InS (indium sulfide) [I4/mmm, no. 139] | r2SCAN meta-GGA | mean atomic volume: 22 Å3/atom; vs expt.: InS (Pnnm): volume 23.29 Å³/atom (diffraction)
Sr3Ag2Mg2P4 (strontium silver magnesium phosphide) [P-3m1, no. 164] | HSE06 hybrid DFT | mean atomic volume: 23 Å3/atom
TaPCl [Cm, no. 8], -2% biaxial strain in the (001) plane | rev-vdW-DF2 | mean atomic volume: 19 Å3/atom
Ti3TaN [Pm-3m] | r2SCAN+rVV10 | mean atomic volume: 14 Å3/atom
Hf3TaSe6Te2 [P2/m, no. 10] | r2SCAN+D3(BJ) | mean atomic volume: 26 Å3/atom
AgGaSe2O8 [C2/m, no. 12] | GGA-PBEsol | mean atomic volume: 13 Å3/atom
C16H20N2O2 [P21] | r2SCAN+rVV10 | mean atomic volume: 8 Å3/atom
TaP [I41md], -1.6% uniaxial strain along [110] | r2SCAN meta-GGA | mean atomic volume: 16 Å3/atom
Na3Ca2PaTe6 (sodium calcium protactinium telluride) [C2/m, no. 12] | r2SCAN+rVV10 | mean atomic volume: 32 Å3/atom
AgGa5 [I4/mcm] | GGA-PBEsol | mean atomic volume: 18 Å3/atom
Sn2CGe [R3m, no. 160] | PET-OMAD-S (machine-learned potential) | mean atomic volume: 22 Å3/atom
TiMn3Rh4 [P4/mmm] | r2SCAN meta-GGA | mean atomic volume: 14 Å3/atom